DFT results

We ran r²SCAN+rVV10 on Ba4NTe2 in I4/mmm and found that its width of the photon-energy range with hyperbolic dispersion is 0.06 eV and its mean imaginary dielectric constant ε₂ due to interband transitions at wavelengths of 800 to 2500 nm is 3.9. We ran r²SCAN with HSE06 band edges on interstitial hydrogen (H_i) in tetragonal NdSF in P4/nmm, #129 (in the growth that favours it most) and found that its E_form at the VBM (q = 0) is 2.21 eV and its E_form at the VBM (q = -1) is 4.76 eV. We ran rev-vdW-DF2 on hexagonal ordered Ge0.5Si0.5C in P-6m2, #187 (+1% uniaxial strain along [11-20]) and found that its wavenumber of the lowest-lying optical phonon at the Brillouin zone centre (negative if imaginary) is 41.29 cm-1. When rhombohedral TiMoC2 in R-3m, #166 is calculated with r2SCAN, the reflectivity at 450 nm is 48 %, the reflectivity at 550 nm is 41 %, the reflectivity at 633 nm is 47 % and the reflectivity at 650 nm is 49 %. When rhombohedral TlYTe2 in R-3m, #166 is calculated with r²SCAN+rVV10, the κL along a at 300 K (BTE, r2SCAN) is 1.42 W/(m K), the lattice thermal conductivity along the b axis at 300 K (BTE, r2SCAN) is 1.42 W/(m K), the lattice contribution to the c-axis thermal conductivity at 300 K from Boltzmann transport theory at the r2SCAN level is 1.26 W/(m K), the MFP below which phonons contribute 50% of κ_lat at 300 K (r²SCAN, BTE) is 15.2 nm, the direction-averaged phonon thermal conductivity of the isotopically pure crystal at 300 K from the Boltzmann transport equation with r2SCAN is 1.37 W/(m K) and the four-phonon (4ph) share of scattering among the phonons responsible for heat transport at 300 K from the Peierls–Boltzmann equation in r2SCAN is 16.9 %. We ran r2SCAN on monoclinic SrMg2Ti2O7 in Cm, #8 (Cm order with 50% unlike pairs) and found that its ΔEf is -3.20 eV atom⁻¹. We ran r2SCAN on rhombohedral V6Mo in R-3, #148 and found that its elastic stiffness constant C11 is 262 GPa, its elastic stiffness constant C12 is 170 GPa, its elastic stiffness constant C13 is 181 GPa, its elastic stiffness constant C33 is 256 GPa, its elastic stiffness constant C44 is 63.1 GPa and its elastic stiffness constant C14 is -12.9 GPa. When orthorhombic tin sesquiselenide in Pnma, #62 is calculated with r²SCAN+rVV10 shifted to the HSE06 gap, the refractive index along the a axis at 589 nm is 4.30, the nb(589 nm) is 4.09 and the nc(589 nm) is 4.66. We ran r²SCAN+rVV10 on orthorhombic Rb2PtTe2 in Immm, #71 and found that its average Bader volume per Rb atom is 29.2 Å³, its average Bader volume per Pt atom is 28.9 Å³ and its average Bader volume per Te atom is 42.2 Å³. When Ca2CrTa2O8 in P-1 is calculated with r²SCAN+U, the elastic stiffness constant C24 is -18.9 GPa, the elastic stiffness constant C25 is -6.2 GPa, the elastic stiffness constant C26 is 15.9 GPa, the elastic stiffness constant C34 is -11.2 GPa, the elastic stiffness constant C35 is 28.0 GPa and the elastic stiffness constant C36 is 10.6 GPa. When trigonal Ni4AlPSe4 in P-3m1, #164 (compare: mixture) is calculated with BEEF-vdW, the energy of formation ΔEf at the BEEF-vdW level is -0.411 eV atom⁻¹, the Bayesian error estimate for the energy of formation (BEEF-vdW) is 0.082 eV atom⁻¹, the uncertainty in the energy above the competing-phase mixture is 21 meV/atom and the ensemble fraction with E < E(competing-phase mixture) is 1 %. When Na2ThPa2Te6 in C2/m is calculated with r²SCAN+rVV10, the absolute local spin moment on Th including SOC is 0.18 Bohr magnetons and the absolute local spin moment on Pa including SOC is 1.25 Bohr magnetons. We ran r²SCAN with spin–orbit coupling on Ba3MgGe2 in Ibam (remark: The undoped crystal's own electrons and holes change the coefficient by 10 μV/K or more up to 10¹⁹ per cm³ at 600 K and up to 10²⁰ at 900 K, and the second set's often at heavier doping and lower temperature too. Those values, of which some even have their sign reversed, hang on the gap, and on giving electrons and holes the same relaxation time. r2SCAN usually makes a gap too narrow. HSE06 gives these bands a gap of 0.46 eV) and found that its intrinsic a-axis conductivity per unit relaxation time (σa/τ) at T = 300 K is 0.0084 ×10¹⁸ per Ω m s, its intrinsic a-axis conductivity per unit relaxation time (σa/τ) at T = 600 K is 0.42 ×10¹⁸ per Ω m s, its intrinsic a-axis conductivity per unit relaxation time (σa/τ) at T = 900 K is 1.9 ×10¹⁸ per Ω m s, its undoped electrical conductivity over relaxation time along the b axis at 300 K is 0.0022 ×10¹⁸ per Ω m s, its undoped electrical conductivity over relaxation time along the b axis at 600 K is 0.12 ×10¹⁸ per Ω m s and its undoped electrical conductivity over relaxation time along the b axis at 900 K is 0.59 ×10¹⁸ per Ω m s. When CdHg4Se5 in I-4 is calculated with PBEsol, the bulk modulus B is 52 GPa. When orthorhombic YCrS3 in Pnma, #62 is calculated with r2SCAN, the dNN(Cr–S) is 2.36 Å and the dNN(Y–S) is 2.86 Å. When ScSbS4 in P-1 is calculated with r²SCAN+rVV10, the mass density is 3.39 g/cm3, the energy relative to competing phases is 168 meV/atom and the cohesive energy is 4.11 eV atom⁻¹. When a neutral zirconium monovacancy (VZr) (site 3 of 3) in monoclinic Zr5TiN6 in C2/m, #12 (36-atom cell, from the pure elements) is calculated with PET-MAD-S 1.6 (machine-learned potential), the formation enthalpy is 2.92 eV. When orthorhombic CuInHfSeS2 in Cmcm, #63 is calculated with r2SCAN, the electric field gradient Vzz at Cu is 1.29 ×10²¹ V/m², the copper electric field gradient (EFG) asymmetry parameter is 0.19, the Cu quadrupolar coupling magnitude is 6.85 MHz, the highest Cu NQR frequency is 3.44 MHz, the electric field gradient Vzz at In is -3.31 ×10²¹ V/m² and the indium electric field gradient (EFG) asymmetry parameter is 0.92. When amorphous Al52B48 oxynitride with 49% N is calculated with r²SCAN+rVV10 (remark: a learned potential made the glass), the ρ is 2.656 g/cm3, the tensile modulus is 138.691 GPa, the cation coordination number (mean) is 3.693, the mean bond length ⟨d⟩ is 1.683 Å and the formation energy relative to the pure elements is -1.976 eV atom⁻¹. When Sc8ZnGa2 in C2/m is calculated with r2SCAN, the elastic stiffness constant C44 is 56.8 GPa, the elastic stiffness constant C55 is 19.2 GPa, the elastic stiffness constant C66 is 45.6 GPa, the elastic stiffness constant C15 is -6.2 GPa, the elastic stiffness constant C25 is 0.7 GPa and the elastic stiffness constant C35 is -0.8 GPa. We ran r²SCAN+rVV10 on monolayer PtTe2 stacked on monolayer HfS3 (remark: unreliable, as it has next to no gap) and found that its E_bind is 16.5 meV/Å², its van der Waals gap is 3.54 Å and its interlayer dipole step is -0.0748 eV. When tetragonal Mn3Si5 in P-4n2, #118 is calculated with r2SCAN, the net spin moment is 0.12 μB per atom. We ran r2SCAN on cubic Li10B14O25Cl2 in F23, #196 and found that its hydrostatic bulk modulus is 107 GPa. We ran r2SCAN on Y3CF3 in R-3 and found that its interstitial electron count per f.u. is 0.33. We ran derived from AMSET without the carriers' screening of phonons (r²SCAN's bands fitted to HSE06's, with spin-orbit coupling), and from the phonons' Boltzmann equation (r²SCAN) on orthorhombic Cu2CdSiS4 in Pmn21, #31 and found that its n-type zT_max at 600 K with κ_lat extrapolated from 300 K is 0.139. We ran r²SCAN+U on rhombohedral In6PuO12 in R-3, #148 and found that its Js is 0.096 T. When the junction between Cd0.375Mg0.625S0.9375Te0.0625 and Zn0.5Mg0.5S0.5Se0.5 grown on GaAs(001) is calculated with HSE06 with spin–orbit coupling, the conduction band lineup (Zn0.5Mg0.5S0.5Se0.5 measured from Cd0.375Mg0.625S0.9375Te0.0625) is 0.368 eV, the valence band lineup (Cd0.375Mg0.625S0.9375Te0.0625 measured from Zn0.5Mg0.5S0.5Se0.5) is 0.104 eV, the theoretical Eg(Cd0.375Mg0.625S0.9375Te0.0625) is 2.769 eV and the theoretical Eg(Zn0.5Mg0.5S0.5Se0.5) is 3.241 eV. We ran r2SCAN on monoclinic ZrNb5C6 in C2/m, #12 (remark: metallic, and in good metals electrons carry most of the heat) and found that its Pugh ratio (K/G) is 1.44, its longitudinal speed of sound is 8.72 km/s, its transverse elastic wave velocity vt is 5.24 km/s, its average sound velocity is 5.79 km/s, its Debye temperature is 764 K and its minimum lattice thermal conductivity is 2.1 W/(m K). We ran r2SCAN on triclinic Li11Nb12O36 in P1, #1 and found that its distance to the convex hull is 29 meV/atom, its cohesive energy is 6.09 eV atom⁻¹ and its mass density is 4.60 g/cm3. When monoclinic CaCuCrS3 (100) in P21/m, #11 (Cu termination above S, from the bulk band edges) is calculated with HSE06, the surface ionization energy is 5.38 eV. Experimentally, unstrained CuNbO3 (C2/m) has a band gap of 1.89 eV (powder, diffuse reflectance). We ran LDA on monoclinic CuNbO3 in C2/m, #12 (+0.5% uniaxial strain along [001]) and found that its theoretical band gap Eg is 1.12 eV. When hexagonal nickel(IV) oxide in P63mc, #186 (-0.75% biaxial strain in the (0001) plane) is calculated with vdW-DF-cx (remark: doubtful: it relaxed to a cell whose proportions differ from the given one's by over 8%), the wavenumber of the lowest-lying optical phonon at the Brillouin zone centre (negative if imaginary) is 50.33 cm-1.